DFT results

crystal & space group & system & method & remark & result & experimental value \\
\hline
Cu2Mn3O8 & C2/m & double counting: following, kelvin: 600 & PBEsol+DMFT at 600 K, paramagnetic & - & paramagnet's gap by DMFT 1.9 eV; paramagnet's largest lasting local moment along one axis by DMFT 2.9 μB; largest instantaneous local moment along one axis by DMFT 3.13 μB & - \\
orthorhombic barium chloride & Pnma & - & hybrid DFT (HSE06) & - & calculated least direct gap 6.34 eV & - \\
lonsdaleite silicon & - & +0.5% uniaxial strain along [11-20] & GW (G₀W₀@PBE) & - & calculated smallest direct gap 1.585 eV & unstrained Si (Fd-3m): smallest direct gap = 3.4 eV (300 K) \\
Na4ZnPCl3 & P4/nmm & - & hybrid DFT (HSE06) & - & calculated least direct gap 2.03 eV & - \\
LiPN2 & I-42d & - & DFT (r2SCAN) & - & calculated band gap 4.3 eV & - \\
TlAgHgTeSe & Pnma & temperature: 600 & PET-OMat, anharmonic (SCPH), on a structure that the potential relaxed and DFT didn't & - & lowest static frequency in the superlattice at 600 K by SCPH in a learned potential -5 cm⁻¹; static frequency of the softest mode that doubles the cell at 600 K by SCPH in a learned potential -2 cm⁻¹; static frequency of the lowest optical mode at Γ at 600 K by SCPH in a learned potential 9 cm⁻¹; static frequency of the lowest optical mode at Γ, if it's polar, at 600 K by SCPH in a learned potential 9 cm⁻¹; anharmonicity σ, with zero-point motion, at 600 K by SCPH in a learned potential 0.61; volume at 600 K by SCPH in a learned potential 32.29 Å³ per atom & - \\
YAg2Al & Fm-3m & - & DFT (PBEsol) & - & elastic constant C44 25.95 GPa; Poisson's ratio (Hill average) 0.398; longitudinal speed of sound in a polycrystal 4.131 km/s; transverse speed of sound in a polycrystal 1.700 km/s; elastic Debye temperature 214.3 K & - \\
CdPtF6 & R-3 & - & DFT (PBE) & - & volume 15 Å³/atom & volume = 13.82 Å³/atom (diffraction) \\
platinum diselenide (PtSe2) & - & freestanding sheet, two layers, turned 180°, Se over a deeper Se & SevenNet-0+D3(BJ) (machine-learned potential) & - & binding energy of the two layers 0.641 J/m² & - \\
Na4Pt7Tl2 & R-3m & no spin & DFT (r2SCAN) & - & density 12.89 g/cm³; cohesive energy 4.00 eV/atom; states at Fermi level 0.56 per eV per atom & - \\
ZrPb & P4/mmm & - & DFT (r2SCAN) & - & density 10.46 g/cm³; energy above competing phases 150 meV/atom; cohesive energy 4.45 eV/atom; states at Fermi level 0.37 per eV per atom & - \\
LaCrOTe2 & Pnma & - & DFT (r2SCAN) & - & net magnetic moment 0.0 μB/atom & - \\
α-ferric oxide & R-3c & double counting: following, kelvin: 600 & PBEsol+DMFT at 600 K with no U on the anions & - & magnetic ions' share of the states at the poorer edge of the gap by DMFT, taken as 0 if there is no gap or a wide band sets it 42 % & - \\
Ti2AlN MAX phase & - & -3% biaxial strain in the (0001) plane & DFT (PBEsol) & - & volume 12 Å³/atom & - \\
NaCaLaF6 & P3 & - & hybrid DFT (HSE06) & - & formation energy -3.9 eV/atom & - \\
iron diarsenide (FeAs2) & Pnnm & - & GW (G₀W₀@PBEsol) & - & calculated band gap 0.4 eV & band gap = 0.2 eV (marcasite) \\
cubic ReO3 & Pm-3m & -0.75% uniaxial strain along [110] & PET-OMAD-S (machine-learned potential) & - & volume 13 Å³/atom & unstrained ReO3 (Pm-3m): volume = 13.02 Å³/atom (diffraction) \\
B2 YZn & - & - & DFT (PBEsol) & - & density of states within about 0.2 eV of the Fermi level 1.141 states/eV per atom; mean Fermi velocity 2.918 10⁵ m/s; Drude plasma energy (mean over directions) 4.152 eV; resistivity times mean free path, ρλ (mean over directions) 10.05 10⁻¹⁶ Ω m² & - \\
Dy2OSe2 & Pnma & - & DFT (r2SCAN) & - & formation energy -2.8 eV/atom & - \\
ordered CdI0.5Br0.5 & P3m1 & - & HSE06 with spin-orbit coupling & - & band gap with spin-orbit coupling in HSE06 2.49 eV; spin splitting at the valence edge in HSE06 46 meV; spin splitting at the conduction edge in HSE06 3 meV; Rashba coefficient of the conduction edge in HSE06 0.21 eV Å; share of the conduction edge's spins on one axis in HSE06 50 %; overall share of the conduction edge's spins on one axis in HSE06 50 % & - \\
Li3TiS3I & Pm & - & r²SCAN+rVV10 & - & net magnetic moment 0.0 μB/atom & - \\
KNaAu & Pnma & - & DFT (r2SCAN) & - & calculated band gap 0.0 eV & - \\
Pb3Ti3O6(BO3)2 & P31m & - & hybrid DFT (HSE06) & - & calculated least direct gap 4.05 eV; calculated band gap with spin-orbit coupling 3.60 eV & - \\
pyrite-type copper disulfide & - & - & DFT (PBEsol) & without LO-TO splitting & highest zone-center phonon frequency 507 cm-1 & highest zone-centre phonon = 512 cm⁻¹ (powder, Raman scattering in a diamond anvil cell) \\